crystal	space group	experimental value	method	result
AgCrNpO6 (silver chromium neptunium oxide)	P-31c, no. 163	-	r²SCAN	convex hull distance ΔE_hull 112 meV/atom; cohesive energy E_c 5.11 eV atom⁻¹; total density of states (TDOS) at E_F 0.25 per eV per atom; unrenormalized Sommerfeld coefficient γ_0 5.22 mJ/(mol K²); density 7.28 g/cm^3; E_form (SOC) -2.061 eV atom⁻¹
Ti3VRu4	Pmmm	-	r²SCAN	convex hull distance ΔE_hull 11 meV/atom; cohesive energy E_c 6.19 eV atom⁻¹; total density of states (TDOS) at E_F 0.35 per eV per atom; unrenormalized Sommerfeld coefficient γ_0 6.56 mJ/(mol K²); density 8.78 g/cm^3
Cu4MnSe4 (copper manganese selenide)	I-42m, no. 121	-	r²SCAN	convex hull distance ΔE_hull 21 meV/atom; cohesive energy E_c 3.56 eV atom⁻¹; total density of states (TDOS) at E_F 0.47 per eV per atom; unrenormalized Sommerfeld coefficient γ_0 9.99 mJ/(mol K²); density 5.95 g/cm^3
HfTe	I41md	-	r²SCAN	convex hull distance ΔE_hull 66 meV/atom; cohesive energy E_c 5.06 eV atom⁻¹; total density of states (TDOS) at E_F 0.05 per eV per atom; unrenormalized Sommerfeld coefficient γ_0 0.24 mJ/(mol K²); density 10.82 g/cm^3; E_form (SOC) -0.734 eV atom⁻¹
Fe-Ni compound Fe2Ni3	C2/m, no. 12	-	r²SCAN	convex hull distance ΔE_hull 41 meV/atom; cohesive energy E_c 4.73 eV atom⁻¹; total density of states (TDOS) at E_F 0.66 per eV per atom; unrenormalized Sommerfeld coefficient γ_0 7.80 mJ/(mol K²); density 8.62 g/cm^3
Ba-Pt-Zn compound BaPtZn4	Pmma, no. 51	-	r²SCAN	convex hull distance ΔE_hull 71 meV/atom; cohesive energy E_c 2.66 eV atom⁻¹; total density of states (TDOS) at E_F 0.49 per eV per atom; unrenormalized Sommerfeld coefficient γ_0 6.90 mJ/(mol K²); density 7.75 g/cm^3; E_form (SOC) -0.381 eV atom⁻¹
LaAu2ZnGa	I-4m2	-	r²SCAN	convex hull distance ΔE_hull 27 meV/atom; cohesive energy E_c 3.69 eV atom⁻¹; total density of states (TDOS) at E_F 0.61 per eV per atom; unrenormalized Sommerfeld coefficient γ_0 7.20 mJ/(mol K²); density 10.56 g/cm^3; E_form (SOC) -0.696 eV atom⁻¹
hexagonal niobium diboride (NbB2)	-	cohesive energy = 7.05 eV per atom (hexagonal, atomization energy from thermochemical data at 298 K), Sommerfeld coefficient = 2.22 mJ/(mol K²) (roughly, below 10 K, by relaxation calorimetry, on a polycrystal), density = 6.97 g/cm³ (hexagonal)	r²SCAN	convex hull distance ΔE_hull 0.0 meV/atom; cohesive energy E_c 7.03 eV atom⁻¹; total density of states (TDOS) at E_F 0.33 per eV per atom; unrenormalized Sommerfeld coefficient γ_0 2.34 mJ/(mol K²); density 6.87 g/cm^3